{"formula": "hexagonal MgNH", "sg": "P6/m", "case": "nitrogen-site vacancy (V_N), 6j site at (0.14, 0.63, 0), in equilibrium with the host's decomposition products", "xc": "r2SCAN with HSE06 band edges", "remark": "further charges may be stable", "defect formation energy at mid-gap [eV]": 0.14}
{"formula": "monoclinic AcY2LaSe4", "sg": "P2/m", "xc": "r2SCAN+rVV10", "density of states at the Fermi energy [per eV per atom]": 0.45}
{"formula": "orthorhombic Mo2ZrTaP4", "sg": "Pmm2", "case": "at the lattice parameters of TaNbMo2P4", "xc": "r2SCAN meta-GGA", "avg. NN distance r_NN [Å]": 2.465, "mean distance d_avg of the 6 nearest atoms from the Zr site [Å]": 2.541}
{"formula": "monoclinic Zn3Se2S", "sg": "Cc", "case": "zinc-site vacancy (V_Zn), lattice site 4a (0.02 0.42 0.01), growth environment most favourable for its incorporation", "xc": "r2SCAN with HSE06 band edges", "formation energy E_f of the defect with charge +2 for a Fermi level at the top of the valence band [eV]": 1.78, "formation energy E_f of the defect with charge +1 for a Fermi level at the top of the valence band [eV]": 3.02, "formation energy E_f of the defect with charge 0 for a Fermi level at the top of the valence band [eV]": 2.44, "formation energy E_f of the defect with charge -1 for a Fermi level at the top of the valence band [eV]": 2.61, "formation energy E_f of the defect with charge -2 for a Fermi level at the top of the valence band [eV]": 3.77}
{"formula": "tetragonal Ag2BeSiTe4", "sg": "I-4", "xc": "PET-OMat-S (machine-learned potential)", "lowest zone-centre optic mode frequency (negative when imaginary) [1/cm]": 30.63, "isotropic average of the lattice thermal conductivity tensor at room temperature [W m-1 K-1]": 1.423, "lattice thermal conductivity perpendicular to the c axis at room temperature [W m-1 K-1]": 1.473, "κ_ph ∥ c at room temperature [W m-1 K-1]": 1.323, "lattice thermal conductivity (κ_xx + κ_yy + κ_zz)/3 at room temperature with one isotope per element [W m-1 K-1]": 1.432}
{"formula": "Y2ScN3", "sg": "P-3m1", "case": "Mg on Sc's site, in the growth that favours it most", "xc": "r2SCAN with HSE06 band edges", "formation energy E_f of the defect with charge 0 for a Fermi level at the top of the valence band [eV]": 1.55, "formation energy E_f of the defect with charge -1 for a Fermi level at the top of the valence band [eV]": 1.55}
{"formula": "LiHgGaF6", "sg": "P-31c", "xc": "r2SCAN meta-GGA", "electron DOS effective mass [m_0]": 0.55, "300 K effective density of conduction-band states N_C [cm^-3]": 1e+19, "splitting between the lowest and second-lowest conduction bands [eV]": 1.16, "hole effective mass m_h* [m_0]": 1.9, "density of states effective mass of holes [m_0]": 13, "valence band effective density of states N_v at room temperature [cm^-3]": 1.1e+21}
{"formula": "triclinic Ba3Si2B6O16", "sg": "P-1", "case": "beryllium-on-boron substitution (Be_B), Wyck. 2i, x/a = 0.32, y/b = 0.76, z/c = 0.3", "xc": "r2SCAN with HSE06 band edges", "number of unpaired electrons (q = 0)": 1, "number of unpaired electrons (q = -1)": 0.00}
{"formula": "orthorhombic UBa3N4", "sg": "Fmm2", "xc": "r2SCAN meta-GGA", "energy spacing of the two uppermost valence bands [eV]": 0.68}
{"formula": "film of ScSb (100) on ZrOS (100)", "xc": "r2SCAN+rVV10", "remark": "this method failed a lab check: work of separation", "ideal work of separation [J/m^2]": 1.48}
{"formula": "tetragonal Al8Mn4Sc", "sg": "I4/mmm", "xc": "r2SCAN meta-GGA", "nearest-neighbour Mn–Mn distance [Å]": 2.52, "nearest-neighbour Mn–Al distance [Å]": 2.55, "nearest-neighbour Sc–Al distance [Å]": 2.97}
{"formula": "orthorhombic Sn2Te3", "sg": "Pnma", "xc": "r2SCAN+rVV10", "density of states at the Fermi level with spin-orbit coupling [per eV per atom]": 0.10}
{"formula": "tetragonal Sn2AlLa", "sg": "P4/mmm", "xc": "r2SCAN meta-GGA", "ratio of absorption cross-section to particle volume for a small sphere suspended in water at wavelengths of 400 to 700 nm [μm²/μm³]": 14, "ratio of absorption cross-section to particle volume for a small sphere suspended in water at wavelengths of 700 to 1350 nm [μm²/μm³]": 2.6}
{"formula": "trigonal Ga2Pt2Rh", "sg": "P-3m1", "xc": "r2SCAN meta-GGA", "density of states at the Fermi level with spin-orbit coupling [per eV per atom]": 0.19}
{"formula": "RbNiCrF6", "sg": "Imma", "xc": "r2SCAN+U", "remark": "the magnetic order is undecided", "maximum magnetic moment on an individual atom [μB]": 2.38, "magnetization [T]": 0.09, "E(lowest non-FM order) − E(FM) [meV per magnetic atom]": -7}
{"formula": "rhombohedral ZnPt3CaSr", "sg": "R3m", "case": "at p = 20 GPa", "xc": "HSE06 hybrid DFT", "cell volume per atom [Å³/atom]": 16.9}
{"formula": "rhombohedral ScAgGeSe3", "sg": "R3m", "xc": "r2SCAN meta-GGA", "incompressibility [GPa]": 51}
{"formula": "tetragonal EuLi2SiSe4", "sg": "I-42m", "xc": "r2SCAN meta-GGA", "ΔE_hull [meV atom⁻¹]": 4, "energy of cohesion [eV/atom]": 3.88, "density [g cm⁻³]": 4.55}
{"formula": "tetragonal ScAuFr2Br2Cl4", "sg": "I4/mmm", "xc": "DFT (PBEsol)", "lowest zone-centre optic mode frequency (negative when imaginary) [1/cm]": -27.95, "average high-frequency dielectric constant": 3.876, "direction-averaged n(0)": 1.969, "extraordinary minus ordinary refractive index": 0.206}
{"formula": "Ba2InO3Cl", "sg": "P4/nmm", "case": "electrons", "xc": "HSE06 + spin-orbit coupling", "300 K Seebeck coefficient when doped to 1e+18 carriers per cubic centimeter [μV K⁻¹]": -371, "300 K Seebeck coefficient when doped to 1e+19 carriers per cubic centimeter [μV K⁻¹]": -184, "300 K Seebeck coefficient when doped to 1e+20 carriers per cubic centimeter [μV K⁻¹]": -57}
{"formula": "film of Rb2O (110) on Ga2Se3 (010)", "xc": "r2SCAN+rVV10", "ideal work of separation [J/m^2]": 1.18, "d_min (film–substrate) [Å]": 1.75, "interface dipole potential [eV]": -1.70}
{"formula": "chalcanthite (CuSO4·5H2O)", "experiment": "volume 8.72 Å³/atom (diffraction)", "xc": "rVV10", "cell volume per atom [Å³/atom]": 8.6}
{"formula": "triclinic ScPSe2S2", "sg": "P-1", "case": "hole-type charge carriers", "xc": "r2SCAN + spin-orbit coupling", "600 K Seebeck coefficient when doped to 1e+18 carriers per cubic centimeter [μV K⁻¹]": 740, "600 K Seebeck coefficient when doped to 1e+19 carriers per cubic centimeter [μV K⁻¹]": 542, "600 K Seebeck coefficient when doped to 1e+20 carriers per cubic centimeter [μV K⁻¹]": 344, "600 K Seebeck coefficient when doped to 1e+21 carriers per cubic centimeter [μV K⁻¹]": 160}
{"formula": "monoclinic SnPb2Li4GeS4Se4", "sg": "P2", "xc": "vdW-DF3-opt1", "remark": "doubtful: it includes the strain energy of another functional's geometry", "alloy formation enthalpy from the P2 parent compounds Li2PbSnS2Se2 and Li2PbGeS2Se2 [meV atom⁻¹]": 3.463}